| compound | space group | system | experimental value | functional | remark | result |
|---|---|---|---|---|---|---|
| Ca2Sc3Sn4 | P2_1/c | - | - | r2SCAN | - | shear modulus of elasticity 38.6 GPa; elastic modulus (E) 95.3 GPa; Poisson's ratio σ 0.23; ρ_calc 4.88 g/cc; bulk modulus B 59.8 GPa; A^U 0.15 |
| Mn6CoRu | Cmmm | - | - | r2SCAN + SOC | - | MAE density 0.39 MJ/m³; magnetic anisotropy energy (MAE) 0.038 meV per magnetic atom; magnetocrystalline anisotropy field μ₀H_A 1.0 T; magnetic hardness parameter κ 0.73; BH_max limit 185 kJ/m³; μ₀M_spin 0.97 T |
| Tl5AcSe4 | C2/m | - | - | r2SCAN+rVV10 | - | formation energy from the elements -0.89 eV/atom |
| Sr6SnO8 | Fm-3m | O vacancy, site 24e at 0.21 0 0 | - | DD-RSH-CAM | further charges may be stable | trap level E_t − E_v (2+/1+) 3.68 eV; trap depth E_c − E_t (2+/1+) 2.01 eV; trap level E_t − E_v (1+/0) 4.10 eV; trap depth E_c − E_t (1+/0) 1.59 eV |
| Ra2LaMoO6 | C2/m | - | - | HSE06 | - | calculated minimum direct energy gap 1.29 eV |
| NiNpMoO6 | P-31c | - | - | r2SCAN+U | - | m* of holes parallel to the (001) plane 3.4 m0; effective hole mass along the crystallographic c axis 1.3 m0 |
| ZnO2 | Pa-3 | +3% strain applied along the [110] axis | ZnO2 (Pa-3): band gap 4.6 eV (nanostructure, optical absorption) | HSE06 | - | calculated band-gap energy 4.26 eV |
| Rb2K3PuO6 | C2/m | - | - | r2SCAN | - | hole eff. mass (b direction) 7.2 m0; hole band mass in a direction inclined at 8° to [100] 7.5 m0; effective hole mass along a direction tilted 8° from the normal to the a–b plane 23 m0 |
| Ca2Cu3Al5 | Ibam | - | - | r2SCAN | - | NN Cu–Al separation 2.44 Å; NN Ca–Al separation 3.07 Å |
| SrYAuTe3 | P2_1/m | p-type conduction | - | r2SCAN + SOC | The undoped crystal's own electrons and holes change the coefficient by 10 μV/K or more up to 10¹⁸ per cm³ at 600 K and up to 10¹⁹ at 900 K, and the second set's often at heavier doping and lower temperature too. Those values hang on the gap, and on giving electrons and holes the same relaxation time. r2SCAN usually makes a gap too narrow. HSE06 gives these bands a gap of 0.79 eV | S (300 K, doping 1e+18 cm⁻³) 400 uV/K; S (300 K, doping 1e+19 cm⁻³) 213 uV/K; S (300 K, doping 1e+20 cm⁻³) 80 uV/K; S (300 K, doping 1e+21 cm⁻³) 14 uV/K |
| LaCu4Al | Cmmm | - | - | r2SCAN | - | spectral width of the hyperbolic regime 0.00 eV; mean ε2 over 800–2500 nm (interband only, no Drude term) 48 |
| Hf4AlC2 | P6_3/mmc | - | - | r2SCAN | - | bandwidth of hyperbolic dispersion 0.00 eV; chroma C* 12; lightness index L* 74; a* 2; b* 12; smallest principal plasma frequency ħω_p 1.88 eV |